Experimental results

Q: What volume of the conventional unit cell has been measured for HgAu2F8 (P4/mcc, 22 atoms per cell, diffraction)?
A: 345.3 Å³.

Task: give the experimental result for U (γ, Im-3m, 2 atoms per cell).
Answer: volume of the conventional unit cell 43.76 Å³

Task: give the experimental result for H7C5SNO5 (P21/c, Z = 4, 100 K, diffraction).
Answer: volume of the conventional unit cell 772.6 Å³

Task: give the experimental result for KCl (Fm-3m, 8 atoms per cell, 298 K).
Answer: volume of the conventional unit cell 248.9 Å³

Q: What volume of the conventional unit cell has been measured for YRe4Al8 (CeMn4Al8 type, I4/mmm, Z = 2)?
A: 424.7 Å³.

Q: What volume of the conventional unit cell has been measured for Lu5Co4Ge10 (Sc5Co4Si10 type, P4/mbm, 38 atoms per cell)?
A: 655.5 Å³.

Q: What volume of the conventional unit cell has been measured for La4Ge3S12 (rhombohedral, hexagonal axes, R3c, hexagonal axes, 114 atoms per cell)?
A: 2640 Å³.

Q: What volume of the conventional unit cell has been measured for AuHo (CsCl type, Pm-3m, Z = 1, 298 K)?
A: 44.4 Å³.

Q: What volume of the conventional unit cell has been measured for SiNi3Mo2 (P63/mmc, 12 atoms per cell)?
A: 147.8 Å³.

Task: give the experimental result for LaCrO3 (Pnma, Z = 4, 298 K, diffraction).
Answer: volume of the conventional unit cell 234.2 Å³

Q: What volume of the conventional unit cell has been measured for LaZn (B2 (CsCl type), Pm-3m, 2 atoms per cell)?
A: 52.73 Å³.

Task: give the experimental result for CuTi (γ, tetragonal, P4/nmm, Z = 2).
Answer: volume of the conventional unit cell 56.87 Å³

Q: What volume of the conventional unit cell has been measured for Pb3SI3Br (P21/m, 16 atoms per cell, 293 K, diffraction)?
A: 547.2 Å³.

Task: give the experimental result for Co2TiGa (Heusler, Fm-3m, 16 atoms per cell).
Answer: volume of the conventional unit cell 200.2 Å³

Task: give the experimental result for Sr5Au2O8 (F222, Z = 4, diffraction).
Answer: volume of the conventional unit cell 898.4 Å³

Task: give the experimental result for Nb5Si3 (β, W5Si3 type, I4/mcm, Z = 4).
Answer: volume of the conventional unit cell 509.8 Å³

Q: What volume of the conventional unit cell has been measured for Cu (Fm-3m, 4 atoms per cell, 291 K, X-ray diffraction)?
A: 47.24 Å³.

Task: give the experimental result for NdSb (Fm-3m, 8 atoms per cell, diffraction).
Answer: volume of the conventional unit cell 254.6 Å³

Task: give the experimental result for VN (fcc, Fm-3m, Z = 4).
Answer: volume of the conventional unit cell 69.83 Å³

Task: give the experimental result for BaZn13 (NaZn13 type, Fm-3c, Z = 8).
Answer: volume of the conventional unit cell 1884 Å³

Task: give the experimental result for Ba2CaOsO6 (Fm-3m, 40 atoms per cell, diffraction).
Answer: volume of the conventional unit cell 584.1 Å³

Task: give the experimental result for CdO (cubic, Fm-3m, Z = 4, 300 K).
Answer: volume of the conventional unit cell 103.1 Å³

Task: give the experimental result for SrCo2V2O8 (I41cd, 104 atoms per cell, single crystal, single-crystal X-ray diffraction).
Answer: volume of the conventional unit cell 1268 Å³

Task: give the experimental result for CuP2H8CN2O5 (C2/c, 76 atoms per cell, 100 K, diffraction).
Answer: volume of the conventional unit cell 745.3 Å³